DFT results

Calculations on BaPdAgSnGe (Imm2, orthorhombic) with PBEsol yield an atomic volume of 23 Å^3/atom.
Calculations on Ni3Pt (Pmm2) with HSE06 yield a calculated E_gap of 0.0 eV.
With r²SCAN, we obtain for ZrFeNiAl (F-43m, cubic) a ħω_p of 3.32 eV, an rms electron group velocity at EF of 3.38 ×10⁵ m/s and a ρ0λ product of 16.1 ×10⁻¹⁶ Ω m².
Calculations on CsPaTe2 (R-3m, rhombohedral) with r2SCAN+rVV10 yield a ΔEf of -1.2 eV per atom.
Calculations on gillardite (Cu3Ni(OH)6Cl2) with r2SCAN+U and HSE06 yield a highest longitudinal-optic (LO) polar mode frequency of 3526 cm-1.
With HSE06, we obtain for magnesium in an interstitial position (Mg_{i}) in amorphous Si2N2O (mean across sites) (remark: this method missed its lab check in oxides; a learned potential made the glass; only 1 of 6 sites gave a value) an unrelaxed charge transition level from E_VBM, +2 → +1 in the +2 geometry of 3.59 eV, an energy separation from the vertical +2 → +1 level up to the conduction band edge of 1.12 eV, an unrelaxed charge transition level from E_VBM, +1 → +2 in the +1 geometry of 1.06 eV, an energy separation from the vertical +1 → +2 level up to the conduction band edge of 3.65 eV, an unrelaxed charge transition level from E_VBM, +1 → 0 in the +1 geometry of 4.15 eV and an energy separation from the vertical +1 → 0 level up to the conduction band edge of 0.56 eV.
Calculations on CuIn5Te8 (P-42m, tetragonal) with r2SCAN+rVV10 yield a per-axis rms displacement of Cu atoms from equilibrium at 298 K of 0.156 Å, a per-axis rms displacement of In atoms from equilibrium at 298 K of 0.129 Å and a per-axis rms displacement of Te atoms from equilibrium at 298 K of 0.127 Å.
With r2SCAN+rVV10, we obtain for TeSe2 (P2, monoclinic) a bulk modulus B of 21 GPa.
With HSE06+SOC, we obtain for Si0.4375Ge0.5625/Si0.75Ge0.25 on Si0.75Ge0.25(110) a ΔEc (Si0.75Ge0.25 relative to Si0.4375Ge0.5625) of -0.109 eV, a ΔEv (Si0.4375Ge0.5625 relative to Si0.75Ge0.25) of 0.329 eV, a calculated band gap of Si0.4375Ge0.5625 of 0.815 eV and a calculated band gap of Si0.75Ge0.25 of 1.035 eV.
With HSE06, we obtain for LaNdAl2O6 (R32, rhombohedral) (temperature: 300) a BTE-predicted c-direction phonon thermal conductivity κph at 300 K in HSE06 of 8.32 W/mK.
Calculations on SrTi4O8 (P-1, triclinic) with r2SCAN+U shifted to the HSE06 gap yield a refractive index (589 nm, 38° from c) of 1.84, a refractive index for 589 nm light polarised at an angle of 31° to the b-axis of 2.02 and a n(589 nm) at 58° from the a axis of 2.49.
Calculations on amorphous Si–B–Al–Sr–O–N (29.8 at.% Si, 5.4 at.% B, 3.4 at.% Al, 3.4 at.% Sr, 22.1 at.% O and 36 at.% N) with r2SCAN with HSE06's shift (remark: a learned potential made the glass) yield a calculated Tauc-plot optical bandgap of 4.670 eV and a refractive index at 633 nm of 1.836.
With r²SCAN, we obtain for Rb2CaCu3F12 (C2/m, monoclinic) a ⟨V_Bader⟩(Rb) of 28.6 Å3, a ⟨V_Bader⟩(Ca) of 11.9 Å3, a ⟨V_Bader⟩(Cu) of 7.3 Å3 and a ⟨V_Bader⟩(F) of 14.7 Å3.
Calculations on MgZnO2 (C2/m) (at 10 GPa) with HSEsol yield a calculated smallest direct gap of 4.526 eV. When MgZnO2 (alloy, P63mc) is measured, the band gap is 4.5 eV (film).
Calculations on TaIr (Pnma) with HISS yield a calculated E_gap of 0.0 eV.
With r²SCAN, we obtain for Ti4NbAu3 (P4/mmm, tetragonal) a ħω_p of 3.51 eV, an rms electron group velocity at EF of 3.08 ×10⁵ m/s, a ρ0λ product of 13.4 ×10⁻¹⁶ Ω m², a minimum plasma frequency of 2.57 eV, a ħω_p (max) of 3.89 eV and a resistivity × MFP along the best axis of 11.1 ×10⁻¹⁶ Ω m².
Calculations on ZrGa2 (Cmmm, orthorhombic) with r²SCAN yield a ρ(300 K) of 21 μΩ-cm.
With r2SCAN+rVV10, we obtain for K2CaCdSb2 (P-4m2, tetragonal) a ⟨V_Bader⟩(K) of 24.8 Å3, a ⟨V_Bader⟩(Ca) of 15.3 Å3, a ⟨V_Bader⟩(Cd) of 27.6 Å3 and a ⟨V_Bader⟩(Sb) of 55.8 Å3.
With r²SCAN, we obtain for Ta2Co5AlB2 (P4/mbm, tetragonal) a distance between the nearest cobalt and boron atoms of 2.05 Å, a distance between the nearest cobalt and aluminum atoms of 2.47 Å and a distance between the nearest tantalum and boron atoms of 2.48 Å.
Calculations on La2Ir4AgGe3 (P-4m2, tetragonal) with r²SCAN yield an average interband ε₂ between 800 and 2500 nm of 30.
With GFN1-xTB (tight binding), we obtain for B3N2P (Fmm2, orthorhombic) a conduction-band effective mass of 0.96 mₑ.
Calculations on Co2Sn3 (P63/mmc, hexagonal) with PET-OMat-S (machine-learned potential) yield a ΔEf of 0.0 eV per atom.
With r²SCAN, we obtain for Gd3Mg3HgGa2 (P-62m) a ⟨q_Bader⟩(Gd) of 1.34 e, a ⟨q_Bader⟩(Mg) of 1.36 e, a ⟨q_Bader⟩(Hg) of -3.11 e and a ⟨q_Bader⟩(Ga) of -2.49 e.
With DD-RSH-CAM, we obtain for a fluorine vacancy (VF) in ZnRhF5 (C2/c, monoclinic) (Wyckoff position 4e at (0, 0.12, 0.25)) a (+/0) level relative to the valence band maximum of 0.13 eV, a (+/0) level's depth below the conduction band minimum of 6.51 eV, a (0/−) level relative to the valence band maximum of 3.91 eV and a (0/−) level's depth below the conduction band minimum of 2.73 eV.